First-principles data

Q: What does r2SCAN meta-GGA give for wurtzite BeO?
A: The stiffness coefficient c11 is 463 GPa, the stiffness coefficient c12 is 126 GPa, the stiffness coefficient c13 is 87.6 GPa, the stiffness coefficient c33 is 502 GPa and the stiffness coefficient c44 is 149 GPa.
Experiment gives it a C11 of 470 GPa (bromellite), a C12 of 127 GPa (bromellite), a C13 of 88.48 GPa (single crystal, 300 K), a C33 of 491.6 GPa (wurtzite, 298 K, ultrasonic) and a C44 of 147.7 GPa (wurtzite, single crystal, 298 K, adiabatic).

Q: What does r2SCAN meta-GGA give for MnV3S6 (P6322)?
A: The stiffness coefficient c11 is 163 GPa, the stiffness coefficient c12 is 31.1 GPa, the stiffness coefficient c13 is 21.1 GPa, the stiffness coefficient c33 is 91.7 GPa and the stiffness coefficient c44 is 40.2 GPa.

Task: estimate the r2SCAN meta-GGA result for Sc2Te (Pnma).
Answer: stiffness coefficient c44 53.6 GPa, stiffness coefficient c55 39.1 GPa and stiffness coefficient c66 61.5 GPa

Task: estimate the r2SCAN meta-GGA result for Al₄FeSc₂Ge₂ (I4/mmm).
Answer: stiffness coefficient c11 181 GPa, stiffness coefficient c12 55.5 GPa, stiffness coefficient c13 53.6 GPa, stiffness coefficient c33 206 GPa, stiffness coefficient c44 56.0 GPa and stiffness coefficient c66 64.0 GPa

Task: estimate the r2SCAN+rVV10 result for La3SnO (P-1).
Answer: stiffness coefficient c44 23.8 GPa, stiffness coefficient c55 22.1 GPa, stiffness coefficient c66 26.7 GPa, stiffness coefficient c14 -3.6 GPa, stiffness coefficient c15 4.1 GPa and stiffness coefficient c16 -6.6 GPa

Task: estimate the r2SCAN meta-GGA result for Sn₃PtPd₂La₃ (P6̄2m).
Answer: stiffness coefficient c11 143 GPa, stiffness coefficient c12 53.3 GPa, stiffness coefficient c13 72.6 GPa, stiffness coefficient c33 153 GPa and stiffness coefficient c44 49.0 GPa

Q: What does r2SCAN+rVV10 give for HgAg₂GeTe₃Se (Cm)?
A: The stiffness coefficient c11 is 53.4 GPa, the stiffness coefficient c12 is 27.9 GPa, the stiffness coefficient c13 is 37.0 GPa, the stiffness coefficient c22 is 59.4 GPa, the stiffness coefficient c23 is 29.7 GPa and the stiffness coefficient c33 is 44.4 GPa.

Q: What does r2SCAN meta-GGA give for KCdN₃O₆ (R3)?
A: The stiffness coefficient c15 is 0.0 GPa.

Task: estimate the r2SCAN meta-GGA result for Co₅MoTi₆ (Immm).
Answer: stiffness coefficient c44 79.3 GPa, stiffness coefficient c55 95.8 GPa and stiffness coefficient c66 80.7 GPa

Q: What does PBEsol+U give for Ru₃Sr₆O₁₄ (P3)?
A: The stiffness coefficient c11 is 95.7 GPa, the stiffness coefficient c12 is 32.7 GPa, the stiffness coefficient c13 is 44.3 GPa, the stiffness coefficient c33 is 52.1 GPa, the stiffness coefficient c44 is 38.6 GPa and the stiffness coefficient c14 is 3.3 GPa.

Task: estimate the r2SCAN meta-GGA result for CdCu₂GeTe₂S₂ (Fmm2).
Answer: stiffness coefficient c44 31.8 GPa, stiffness coefficient c55 30.9 GPa and stiffness coefficient c66 14.9 GPa

Task: estimate the r2SCAN meta-GGA result for Ta₂Ti₂C₃ (C2/m).
Answer: stiffness coefficient c11 401 GPa, stiffness coefficient c12 116 GPa, stiffness coefficient c13 170 GPa, stiffness coefficient c22 454 GPa, stiffness coefficient c23 116 GPa and stiffness coefficient c33 483 GPa